Experimental results

CrIr3 (α', ordered Cu3Au type, Pm-3m, Z = 1) by measurement -> unit cell volume 54.92 Å³, or 13.73 Å³ per atom
NdCuSi (P63/mmc, 6 atoms per cell, diffraction) by measurement -> unit cell volume 120.1 Å³, or 20.01 Å³ per atom
Ge3N4 (β, P63/m, 14 atoms per cell) by measurement -> unit cell volume 172 Å³, or 12.29 Å³ per atom
SiH17S3N5 (P-1, 52 atoms per cell, 123 K, diffraction) by measurement -> unit cell volume 538.5 Å³, or 10.36 Å³ per atom
SiO2 (β-cristobalite, Fd-3m, 24 atoms per cell, 573 K) by measurement -> unit cell volume 361.9 Å³, or 15.08 Å³ per atom
MgAl2As2H18O18 (P-1, 41 atoms per cell, diffraction) by measurement -> unit cell volume 361 Å³, or 8.80 Å³ per atom
CaO (face-centred cubic, Fm-3m, Z = 4) by measurement -> unit cell volume 110.4 Å³, or 13.80 Å³ per atom
Pr2O3 (hexagonal, P-3m1, 5 atoms per cell) by measurement -> unit cell volume 77.5 Å³, or 15.50 Å³ per atom